r2SCAN+rVV10 run on CaMn2As2 [P-3m1] finished: mass per unit volume = 4.69 g/cm^3, formation energy with respect to competing phases = -164 meV/atom, cohesive energy of the solid = 3.96 eV/atom
PBE run on ZrTiSi2 [P21/m], (001)-plane biaxial strain: +0.8% finished: calculated band gap E_g = 0.0 eV
PBE run on Sr5HgGe2 [I4/mcm] finished: mass per unit volume = 4.63 g/cm^3, formation energy with respect to competing phases = 31 meV/atom, cohesive energy of the solid = 2.47 eV/atom, DOS at the Fermi level = 0.79 per eV per atom
LDA run on monoclinic ZrO2 [P21/c], Hf(Zr) defect, substitution level 1/8 finished: calculated widest band gap in the vicinity of the Fermi level = 3.470 eV, calculated E_gap (HOMO-LUMO) = 3.470 eV [measured: undoped ZrO2 (P21/c): band gap 5.3 eV]
LDA run on Ti [P6/mmm], at a pressure of 12 GPa finished: minimum optical phonon frequency ω_min at the Γ point (imaginary modes negative) = 136.0 1/cm
r2SCAN+rVV10 run on CsNiCl3 [P63/mmc] finished: mass per unit volume = 3.85 g/cm^3, cohesive energy of the solid = 3.61 eV/atom
r2SCAN run on Sr2FeTaO6 [P21/c] finished: calculated smallest valence-to-conduction band separation at the same k-point = 1.90 eV [measured: Sr2FeTaO6 (alloy, Pnma): band gap 2.08 eV (nanostructure, diffuse reflectance)]
PET-OMat-S (machine-learned potential) run on Cu2O [Pn-3m], +1.5% uniaxial strain along [001], other dimensions held finished: minimum optical phonon frequency ω_min at the Γ point (imaginary modes negative) = 44.02 1/cm
PBEsol+DMFT at 600 K with a fixed double counting run on Ti2FeCoAs2 [Immm], double counting: fixed, kelvin: 600 finished: magnetic-ion character at the poorer band edge in DMFT, set to 0 if gapless or if a wide band determines the gap = 0.0 %
r2SCAN run on Na2SnS3 [C2/c] finished: formation energy from the elements = -1.0 eV/atom
LDA run on IrO2 [P42/mnm] finished: atomic volume = 10 A^3/atom [measured: volume 10.68 Å³/atom (diffraction)]
r2SCAN run on TaVO5 [Cc] finished: static dielectric constant ε_0 = 71
SevenNet-0 (machine-learned potential) run on Al5In3O12 [P1] finished: Hill-averaged shear modulus G_H = 87.10 GPa, E_Hill = 224.3 GPa, ω_max(Γ) of the simulation cell = 688.9 1/cm, mixing enthalpy with respect to Pbcn In2O3 and Pbcn Al2O3 = 37.63 meV/atom, Hill-averaged Poisson ratio = 0.288, longitudinal wave speed c_L in a polycrystal = 7.184 km s⁻¹
HSE06 run on K3InP2 [Ibam] finished: calculated band gap E_g = 1.6 eV
PBE run on Rb2Cs2Se3S3 [Cm], (010) surface, 11.9 Å film finished: calculated band gap E_g = 1.1 eV
G0W0 with spin-orbit coupling run on Ba2AsBr [R-3m] finished: calculated band gap E_g = 2.2 eV